Computed values

compound, space group, case, expt., theory, remark, result
K2AsS3, C2/m, -, -, DFT-HSE06, -, theoretical direct gap Eg^dir 3.10 eV; theoretical E_gap with SO coupling 3.03 eV
AuCuYSi₂, I4̄m2, -, -, DFT-r2SCAN, -, yttrium 4d density of states at the Fermi energy per eV per yttrium atom 0.36; copper 3d density of states at the Fermi energy per eV per copper atom 0.072; gold 5d density of states at the Fermi energy per eV per gold atom 0.062; silicon 3p density of states at the Fermi energy per eV per silicon atom 0.18
VRu₂Ta₂N₅, P6̄m2, -, -, PBEsol+DMFT, -, max. long-lived d moment (PM state) 0.325 Bohr magnetons; largest instantaneous d-shell magnetic moment 1.681 Bohr magnetons; quasi-particle mass in units of the bare band mass 1.244
AlGa₃As₃Sb, Amm2, -, -, DFT-r2SCAN, -, V/N 24 Å³/atom
Pb₂Nb₂O₁₅Se₄, C2/c, -, -, DFT-r2SCAN, -, per-atom electron population of the occupied Pb(6s) states 1.9; centre of gravity of the occupied Pb 6s states with respect to the top of the valence band -5.03 eV; per-atom electron population of the occupied Pb(6p) states 0.9; centre of gravity of the occupied Pb 6p states with respect to the top of the valence band -3.25 eV; per-atom electron population of the occupied Nb(4d) states 2.5; centre of gravity of the occupied Nb 4d states with respect to the top of the valence band -3.96 eV
GaAl3PSb3, R3m, -, -, PET-OMAD-S (machine-learned potential), -, V/N 27 Å³/atom
WTi, Fd3̄m, "neutral tungsten vacancy, W-rich conditions", -, DFT-r2SCAN, ends as Ti on W's site beside a vacancy of Ti, unrelaxed E_form 3.92 eV; ΔM_tot -0.7 Bohr magnetons
YbAgGe, P-62m, -, volume = 19.81 Å³/atom (diffraction), vdW-DF3-opt2, -, V/N 20 Å³/atom
Magnéli phase V₈O₁₅, -, -, -, r²SCAN+U, -, elastic shear modulus 102 GPa; E-modulus 263 GPa; Poisson coefficient 0.29; mass density 4.65 g/cm³; bulk modulus B 207 GPa; universal anisotropy factor AU 0.36
GaInAsSb, Pmmn, -, -, PBEsol+D3(BJ), -, theoretical energy band gap 0.0 eV
Rh(001)/GaN(112̄0), -, -, -, r²SCAN+rVV10, -, interface distance d_int 1.96 Å
La₂C₃, I4̄3d, -, -, DFT-r2SCAN, -, lanthanum 5d density of states at the Fermi energy per eV per lanthanum atom 0.57; lanthanum 4f density of states at the Fermi energy per eV per lanthanum atom 0.12; carbon 2p density of states at the Fermi energy per eV per carbon atom 0.25
In₃Cu₂Sr₃, C2/m, -, -, DFT-r2SCAN, -, zz component of the Cu electric-field-gradient tensor in its principal axis system 6.05 ×10²¹ V/m²; Cu quadrupolar asymmetry parameter ηQ 0.47; modulus of the copper nuclear quadrupole coupling e²Qq/h 32.2 MHz; Cu NQR frequency ν_NQR (highest line) 16.7 MHz
NaVOF₄·H₂O, Pna2₁, -, -, DFT-r2SCAN, -, energy offset between the first and second valence bands 0.00 eV
ZnNiY, Pmma, -, -, DFT-r2SCAN, -, "ħω_p 3.49 eV; Fermi velocity vF (rms) 3.65 ×10⁵ m/s; ρ0 × λ 15.9 ×10⁻¹⁶ Ω m²; ωp,min 2.66 eV; maximum Drude plasma frequency 4.18 eV; product of bulk resistivity and mean free path (ρ0λ) along the optimal axis 10.8 ×10⁻¹⁶ Ω m²"
Ta₂InS₆, P3̄m1, -, -, DFT-r2SCAN, -, R(450 nm) 40 %; R(550 nm) 37 %; R(633 nm) 34 %; R(650 nm) 34 %
ScLaSb, P4/nmm, -, -, r²SCAN+rVV10, -, magnetic moment on the lanthanum atom 0.21 Bohr magnetons; magnetic moment on the scandium atom 0.29 Bohr magnetons
BaNdAgTe2Se, Cmcm, -, -, DFT-HSE06, 4f levels left out, theoretical energy band gap 1.4 eV
Cd₃MgSe₄, P4̄3m, interstitial cadmium, -, DFT-HSE06, further charges may be stable, (2+/+) thermodynamic transition level above the valence band edge 1.94 eV; (2+/+) thermodynamic transition level below the conduction band edge 0.10 eV; (+/0) thermodynamic transition level above the valence band edge 2.01 eV; (+/0) thermodynamic transition level below the conduction band edge 0.03 eV
MoLiKO₄, I4̄, -, -, DFT-r2SCAN, -, theoretical energy band gap 5.0 eV
SnFe₃Zr₂, P6₃/mmc, -, -, DFT-r2SCAN, -, zz component of the Zr electric-field-gradient tensor in its principal axis system -1.90 ×10²¹ V/m²; Zr quadrupolar asymmetry parameter ηQ 0.00; modulus of the zirconium nuclear quadrupole coupling e²Qq/h 8.08 MHz; Zr NQR frequency ν_NQR (highest line) 2.42 MHz; zz component of the Fe electric-field-gradient tensor in its principal axis system -4.29 ×10²¹ V/m²; Fe quadrupolar asymmetry parameter ηQ 0.38
MnRu₂Ge, P4/mmm, -, -, DFT-r2SCAN, -, heat of formation -0.3 eV atom⁻¹
InCdBr₃, Pnma, -, -, DFT-HSE06, -, high-frequency dielectric constant 4.79; refr. index 2.19; birefringence δ 0.021; R (below Eg) 0.139; electronic contribution to the polarizability 19.6 Å³ per formula unit
Zr₃Ba₄S₁₀, I4/mmm, -, -, r²SCAN+rVV10 shifted to the HSE06 gap, -, no(589 nm) 3.17; real part of the refractive index for E ∥ c at 589 nm 3.23